Computed values

La4CuTi2O11 (P4/mmm); HSE06; formation energy: -3.13 eV atom⁻¹
monoclinic NaCuMnSe2 (Cm), ε_biax = +1.6% in the (001) plane, all other strains zero; r2SCAN (remark: doubtful); reciprocal of the direction-averaged inverse hole effective mass: 0.466 m₀
orthorhombic Er5Si4 (Pnma); r2SCAN; reflectance at 450 nm: 43 %; reflectance at 550 nm: 49 %; reflectance at 633 nm: 48 %; reflectance at 650 nm: 48 %
cubic LiLuCuAl (F-43m); r2SCAN; wavelength at the reflectance minimum: 450 nm; dip reflectivity R_dip: 43 %
Pb5Sn2Se7 (C2/m), (001) surface, 9.5 Å film; HISS; E_vac − E_CBM: 3.92 eV
orthorhombic LaNi4Si (Cmmm); r2SCAN; bulk modulus B: 148 GPa
orthorhombic HfFeP (Pnma); r2SCAN (remark: metallic, and in good metals electrons carry most of the heat); K/μ: 1.58; longitudinal acoustic velocity: 5.50 km s⁻¹; shear-wave speed c_s: 3.22 km s⁻¹; average elastic wave velocity v_m: 3.57 km s⁻¹; Θ_D: 441 K; minimum lattice thermal conductivity: 1.1 W m⁻¹ K⁻¹
CaWO4(112) covered by Ir(001); r2SCAN+rVV10; film–substrate separation: 1.39 Å
C15 CaAl2 (Fd-3m); r2SCAN; V/N: 21.1 Å^3/atom; vs measured: volume = 21.49 Å³/atom (diffraction)
Mg4MnB10 (P6/mmm); r2SCAN (remark: metallic, and in good metals electrons carry most of the heat); K/μ: 1.24; longitudinal acoustic velocity: 10.3 km s⁻¹; shear-wave speed c_s: 6.41 km s⁻¹; average elastic wave velocity v_m: 7.07 km s⁻¹; Θ_D: 1003 K; minimum lattice thermal conductivity: 2.9 W m⁻¹ K⁻¹
Y2AsO (R-3m); r2SCAN; interband part of Im ε(ω) at a photon energy of 3 eV: 5.9; interband part of Im ε(ω) at a photon energy of 5 eV: 5.7
VMo2Al (P42/mmc); r2SCAN; average volume of vanadium atoms by Bader partitioning: 12.1 Å^3; average volume of molybdenum atoms by Bader partitioning: 18.3 Å^3; average volume of aluminum atoms by Bader partitioning: 9.9 Å^3
monoclinic PbCdF4 (C2/m), cell parameters taken from PbCuF4; optPBE-vdW; conduction-band effective mass: 0.57 m₀
tetragonal copper nitroprusside (CuFe(NO)(CN)5); r2SCAN; O 2p orbital occupancy per atom: 3.8; barycentre of the filled part of the O 2p band referenced to the valence band edge E_v: -7.68 eV; N 2p orbital occupancy per atom: 3.5; barycentre of the filled part of the N 2p band referenced to the valence band edge E_v: -3.63 eV
orthorhombic CuPtO3 (Cmmm); r2SCAN; spin-orbit-corrected cohesive energy E_coh: 4.21 eV atom⁻¹
triclinic C17H15NO2S (P-1); r2SCAN+rVV10; energy above the ground-state hull: 208 meV/atom; cohesion energy: 5.08 eV atom⁻¹; volumetric mass density: 1.42 g/cm^3
orthorhombic Bi3TaO7(110) surface (C2221); band alignment in G0W0 (on r2SCAN's bands) (remark: about 0.5 eV more on a face of like energy); ionisation energy of the most stable surface (G₀W₀): 5.85 eV; depth of the G0W0 quasiparticle conduction band edge below the vacuum level: 2.31 eV
tetragonal AcGe2 (I41/amd); r2SCAN; volumetric mass density: 7.87 g/cm^3; signed distance to the hull of all other phases (positive above): -16 meV/atom; cohesion energy: 4.47 eV atom⁻¹; D(E_F): 0.38 per eV per atom
MoTeSe (R3m); r2SCAN+rVV10 (remark: without LO-TO splitting); highest Γ-point phonon frequency: 322 cm⁻¹
monoclinic LaRhZn11 (C2/m); r2SCAN; plasma energy ħω_p: 4.18 eV; square root of the mean-square Fermi velocity: 5.83 ×10⁵ m/s; interconnect figure of merit ρλ: 17.7 ×10⁻¹⁶ Ω m²; lowest Drude plasma frequency: 3.54 eV; ω_p,max: 4.63 eV; ρλ product along the best axis: 15.5 ×10⁻¹⁶ Ω m²
tetragonal PdPt5As (P4/mmm); r2SCAN; interband ε_2 averaged over 800–2500 nm: 43
TlGaF6 (R-3); HSE06; N_v*K* (electrons, HSE06): 1; HSE06 conduction-band effective mass in the light-mass direction: 0.52 m₀; maximum eigenvalue of the electron effective mass tensor at the HSE06 level: 0.61 m₀; assured electron complexity factor (HSE06): 1; assured electron density-of-states effective mass (HSE06): 0.57 m₀
rhombohedral LaHI2 (R3m); optB88-vdW; G_VRH: 14.27 GPa; Hill-averaged Young's modulus: 35.64 GPa; elastic constant C11: 71.97 GPa; elastic constant C12: 18.29 GPa; elastic constant C13: 7.51 GPa; elastic constant C33: 28.16 GPa
HgP2 (P63/mmc), +1% biaxial strain in the (0001) plane; rev-vdW-DF2; energy relative to the unstrained structure: 1.699 meV/atom; mean biaxial stress (tension positive): 1.193 GPa